monoclinic RhTeI (No. 11) | r2SCAN+rVV10 | cell volume per atom 27.8 Å³ per atom
tetragonal NbPdBi (No. 139) | DFT (r2SCAN) | cell volume per atom 20.4 Å³ per atom
In2GaAlN4 (Imm2), +2% biaxial strain in the (001) plane | GFN1-xTB (tight binding) | cell volume per atom 15.3 Å³ per atom
chalcopyrite AgInS$_{2}$ (No. 122), -4.5% (001) biaxial strain | DFT-PBEsol | cell volume per atom 23.2 Å³ per atom; vs measured: unstrained AgInS2 (I-42d): volume = 24.16 Å³/atom (diffraction)
orthorhombic IrF$_{4}$ (No. 43), pressurized to 2.5 GPa | DFT (r2SCAN) | cell volume per atom 12.1 Å³ per atom
tetragonal K$_{2}$AuO$_{2}$ (No. 139) | DFT (r2SCAN) | cell volume per atom 20.8 Å³ per atom
LaAuO3 (Pm-3m) | WC | cell volume per atom 14.1 Å³ per atom; vs measured: LaAuO3 (Pbcm): volume = 15.02 Å³/atom (diffraction)
rhombohedral Na$_{2}$Hg$_{7}$ (No. 166) | DFT (r2SCAN) | cell volume per atom 24.9 Å³ per atom
Nb4MnSi3 (I4/mcm) | DFT (r2SCAN) | cell volume per atom 15.3 Å³ per atom
LiCdPSe4 (I-4) | r2SCAN+rVV10 | cell volume per atom 26.4 Å³ per atom
Zn5S2Se2Te (R3m), +1.5% biaxial strain in the (10-10) plane | HSE12+SOC | cell volume per atom 23.3 Å³ per atom
EuPd2Pt3 (P6/mmm) | DFT (r2SCAN) | cell volume per atom 18.3 Å³ per atom
hexagonal CsCuNi$_{3}$O$_{8}$ (No. 194) | r2SCAN+U | cell volume per atom 15.3 Å³ per atom
gamma-TeO2 (P212121), +1% uniaxial strain along [001] | PET-MAD-S 1.6 (machine-learned potential) | cell volume per atom 15.8 Å³ per atom; vs measured: unstrained TeO2 (P212121): volume = 15.23 Å³/atom (diffraction)
orthorhombic Sc$_{2}$SbSe (No. 59) | DFT (r2SCAN) | cell volume per atom 23.4 Å³ per atom
Ti2Ru3PtAl2 (I-4m2) | DFT (r2SCAN) | cell volume per atom 14.0 Å³ per atom
triclinic C$_{14}$H$_{28}$Eu$_{2}$N$_{4}$O$_{24}$ (No. 2) | r2SCAN+rVV10 | cell volume per atom 9.3 Å³ per atom
CdBiI (P21/m) | r2SCAN+D3(BJ) | cell volume per atom 36.0 Å³ per atom
reidite (ZrSiO4) (I41/a), -0.75% biaxial strain in the (110) plane | DFT-PBEsol | cell volume per atom 9.7 Å³ per atom; vs measured: unstrained ZrSiO4 (I41/a): volume = 10.09 Å³/atom (diffraction)
monoclinic AlVTe$_{2}$O$_{8}$ (No. 14) | r2SCAN0 | cell volume per atom 13.0 Å³ per atom; vs measured: volume = 13.05 Å³/atom (298 K, diffraction)
tetragonal Mg$_{2}$Rh$_{4}$AlSn (No. 123) | DFT (r2SCAN) | cell volume per atom 14.6 Å³ per atom
cubic V$_{4}$Co$_{2}$C (No. 227) | DFT (r2SCAN) | cell volume per atom 11.4 Å³ per atom
monoclinic Ca$_{6}$Mg$_{3}$In (No. 11) | DFT (r2SCAN) | cell volume per atom 32.5 Å³ per atom
hexagonal MnAu$_{5}$ (No. 189) | DFT (r2SCAN) | cell volume per atom 17.2 Å³ per atom